CaCoF$_{5}$ (C2/m, #12) / r2SCAN+U shifted to the HSE06 gap / long-wavelength index of refraction: 1.50 / electronic contribution to the dielectric constant: 2.24 / refractive index at 589 nm: 1.52 / long-wavelength birefringence: 0.092 / Δn at 589 nm: 0.104 / Abbe number V$_{d}$: 34
Cs2MgP2O6 (R-3m), (01-12) surface / r2SCAN+rVV10 / surface ionization potential: 4.54 eV
Ga7P2Bi2Sb3 (R3m), at 6 GPa / r²SCAN / volume per atom: 24.8 A^3/atom
Hf$_{6}$RuTe$_{2}$ (P$\bar{6}$2m, #189), recoil-free γ-ray resonance absorption by ruthenium-99 / r²SCAN / Ru isomer shift relative to Ru metal: 0.23 mm/s / signed quadrupole coupling constant (QCC) of Ru: 1.28 mm/s / ruthenium electric field gradient (V$_{zz}$): 16.5 ×10²¹ V/m² / η of the EFG at Ru: 0.00
tetragonal tungsten bronze BNN (P4bm, #100) / r²SCAN / Ba 5p electron count per atom (filled states): 5.9 / band center ε_5p − E$_{VBM}$ of occupied Ba states: -10.82 eV / Nb 4d electron count per atom (filled states): 2.5 / band center ε_4d − E$_{VBM}$ of occupied Nb states: -3.62 eV / O 2p electron count per atom (filled states): 4.9 / band center ε_2p − E$_{VBM}$ of occupied O states: -2.21 eV
spinel magnesium indate / r²SCAN / magnesium electric field gradient (V$_{zz}$): 0.00 ×10²¹ V/m² / indium electric field gradient (V$_{zz}$): -1.55 ×10²¹ V/m² / η of the EFG at In: 0.00 / magnitude of the In quadrupole coupling constant: 28.9 MHz / highest zero-field quadrupole resonance frequency of the In nuclei: 4.81 MHz / oxygen electric field gradient (V$_{zz}$): 0.56 ×10²¹ V/m²
LuSeF (P-6m2) / DFT-LDA / calculated bandgap energy: 1.49 eV
(210)-oriented Ag$_{2}$BaTe$_{2}$ surface (Pnma, #62), 2 Ag termination above Ba, from the bulk band edges / HSE / surface ionization potential: 4.38 eV
BaCu$_{3}$Si$_{2}$ (C2/m, #12) / r²SCAN / bulk modulus K: 67 GPa
Ga$_{2}$La$_{8}$Sb (C2/m, #12) / r²SCAN / d$_{NN}$(La–Ga): 3.13 Å / closest La–La contact distance: 3.19 Å / d$_{NN}$(La–Sb): 3.33 Å
(10$\bar{1}$0)-oriented CuIn$_{3}$La$_{3}$Pd$_{2}$ surface (P$\bar{6}$2m, #189), 13.2 Å film / GGA-PBEsol / vacuum work function: 2.81 eV
AmNaS$_{2}$ (R$\bar{3}$m, #166) / r²SCAN / plasma energy: 1.64 eV / root mean square (RMS) electron velocity on the Fermi surface: 2.02 ×10⁵ m/s / product of electrical resistivity ρ and carrier mean free path λ: 41.4 ×10⁻¹⁶ Ω m² / ω$_{p}$,min: 0.81 eV / maximum Drude plasma frequency: 1.92 eV / ρλ along the most favorable axis: 31.9 ×10⁻¹⁶ Ω m²
tetragonal CuO$_{2}$Sr / GGA-PBEsol / C$_{13}$: 48.09 GPa / C$_{33}$: 175.2 GPa / C$_{44}$: 54.58 GPa / Hill-averaged Poisson ratio: 0.255 / longitudinal sound speed in the polycrystalline material: 6.118 km s⁻¹ / aggregate shear-wave velocity V$_{S}$: 3.508 km s⁻¹
Sc2VIr5B2 (P4/mbm) / r²SCAN / volume per atom: 13.4 A^3/atom [lab value: volume = 13.45 Å³/atom (diffraction)]
Mn2CoInN (P4/mmm), +1% biaxial strain in the (001) plane / PBEsol+DMFT / maximum long-time d-shell magnetic moment in the paramagnetic phase: 2.332 Bohr magnetons / instantaneous d-shell moment (maximum over sites): 2.849 Bohr magnetons
CScTeY (P6$_{3}$mc, #186) / r²SCAN / interband ε$_{2}$ at 0.5 eV: 3.9 / interband ε$_{2}$ at 0.75 eV: 0.56 / interband ε$_{2}$ at 1 eV: 4.5 / interband ε$_{2}$ at 1.25 eV: 8.5 / interband ε$_{2}$ at 1.5 eV: 11 / interband ε$_{2}$ at 2 eV: 11
InNpI6 (C2) / r2SCAN+rVV10 / hole density-of-states effective mass: 7.1 mₑ / hole effective density of states (Nv) at room temperature: 4.8e+20 cm⁻³ / splitting between the top valence band and the next same-spin band: 0.10 eV
strontium dibromide (Pnma, #62) / r2SCAN+rVV10 / strontium electric field gradient (V$_{zz}$): 1.19 ×10²¹ V/m² / η of the EFG at Sr: 0.80 / magnitude of the Sr quadrupole coupling constant: 8.79 MHz / highest zero-field quadrupole resonance frequency of the Sr nuclei: 1.39 MHz
MoZn$_{3}$ (P6$_{3}$/mmc, #194) / r²SCAN / ε′(633 nm): 11 / imaginary part of the dielectric function at 633 nm: 19
AsCLi$_{2}$MnO$_{7}$ (P2$_{1}$/m, #11) / r2SCAN+U / splitting between the top valence band and the next same-spin band: 0.00 eV
Ba$_{2}$Mn$_{0.5}$Zn$_{0.5}$ReO$_{6}$ (Fm$\bar{3}$m, #225), chemically disordered alloy / HSE / calculated bandgap energy: 1.16 eV
AgAu$_{3}$Mg$_{6}$ (P2$_{1}$/m, #11) / r²SCAN / silver electric field gradient (V$_{zz}$): 1.55 ×10²¹ V/m² / η of the EFG at Ag: 0.66
Mg$_{8}$N$_{6}$Zn (P6$_{3}$/mcm, #193) / GW (G0W0@r2SCAN) / calculated bandgap energy: 2.62 eV
LaPdCrO6 (P-31c) / r2SCAN shifted to the HSE06 gap / calculated absorption threshold measured from the band-gap energy: 0.23 eV / direct optical absorption onset E$_{onset}$ at 10 μm⁻¹: 2.26 eV / α$_{direct}$ at λ = 589 nm: 3.6 per μm / ideal solar cell efficiency η (thickness L = 0.5 μm, direct absorption): 19.1 %